Formula; Symmetry; Method; Isochoric heat capacity (50 K) [J/(mol K)]; Isochoric heat capacity (100 K) [J/(mol K)]; Isochoric heat capacity (200 K) [J/(mol K)]; Isochoric heat capacity (298 K) [J/(mol K)]; Isochoric heat capacity (600 K) [J/(mol K)]; Isochoric heat capacity (1000 K) [J/(mol K)]; observed
monoclinic Ag2CdSiTeS3; #8; r2SCAN meta-GGA; 76.8; 124.0; 166.4; 182.4; 194.4; 197.6; -
CuV2O6; C2/c; r2SCAN meta-GGA; 30.6; 75.6; 132.3; 163.8; 202.5; 216.0; CuV2O6 (P-1): heat capacity = 175.1 J/(mol K) (powder, 320 K, DSC)
Ba3ZnRu2O9; P-3m1; r2SCAN meta-GGA; 57; 147; 258; 308; 354; 366; -
monoclinic CaBi2O4; #12; r²SCAN+rVV10; 35.7; 72.1; 123.9; 147.0; 166.6; 171.5; CaBi2O4 (C2/c): heat capacity = 151.3 J/(mol K) (298.15 K)
cubic MgZn7Se8; #216; r2SCAN meta-GGA; 130; 261; 352; 376; 394; 397; -
Y2Cu2In; P4/mbm; r2SCAN meta-GGA; 53.5; 96.5; 116.5; 121.0; 124.0; 124.5; -
monoclinic CrO3; #14; r²SCAN+rVV10; 18.8; 35.6; 56.8; 69.2; 87.6; 94.8; CrO3 (Ama2): heat capacity = 69 J/(mol K) (298 K)
hexagonal Ca3V2O3S4; #173; r2SCAN meta-GGA; 54; 138; 222; 254; 284; 294; -
orthorhombic Sr2FeGaO5; #36; r²SCAN+U; 32.4; 84.6; 151.2; 182.7; 212.4; 219.6; -
orthorhombic CuPtO2; #53; r2SCAN meta-GGA; 15.2; 34.8; 60.8; 76.4; 92.8; 97.2; -
NiRhBO5; P-1; r²SCAN+U; 10.4; 40.8; 95.2; 132.0; 176.8; 190.4; -
cubic CuFe5O8; #216; r²SCAN+U; 32; 101; 216; 274; 328; 342; -
monoclinic Mn3(AsO4)2; #14; r²SCAN+U; 47; 114; 199; 244; 296; 313; Mn3(AsO4)2 (phase not stated): heat capacity = 261.79 J/(mol K) (single crystal, 298.15 K)
monoclinic K2MoO2(P2O7); #15; r2SCAN meta-GGA; 56; 120; 196; 241; 307; 332; -
skutterudite EuFe4P12; -; r2SCAN meta-GGA; 27; 124; 287; 352; 405; 416; -
triclinic PbBiVO5; #2; r2SCAN meta-GGA; 51.2; 91.2; 136.0; 159.2; 185.6; 194.4; -
MgFeF5; P21/c; r²SCAN+U; 23.1; 65.8; 119.7; 143.5; 165.2; 171.5; -
orthorhombic Cs2Ag2HfS4; #21; r²SCAN+rVV10; 101.7; 155.7; 198.0; 211.5; 220.5; 223.2; -
Ba2PCl; R-3m; r²SCAN+rVV10; 46.8; 77.2; 92.8; 96.4; 98.8; 99.6; -
rhombohedral Ti(SO4)2; #146; r2SCAN meta-GGA; 32; 75; 134; 174; 233; 257; -
LiTmSiO4; Pnma; r2SCAN meta-GGA; 18.9; 51.1; 97.3; 123.9; 156.8; 167.3; -
Mo4Co2C; Fd-3m; r2SCAN meta-GGA; 29.4; 86.1; 133.7; 151.9; 168.0; 172.2; -
cubic Mg31NiO32; #221; r²SCAN+U; 32; 256; 851; 1171; 1472; 1549; -
monoclinic MnF3; #15; r²SCAN+U; 13.6; 38.8; 69.2; 82.4; 94.8; 98.0; heat capacity = 91 J/(mol K) (298 K)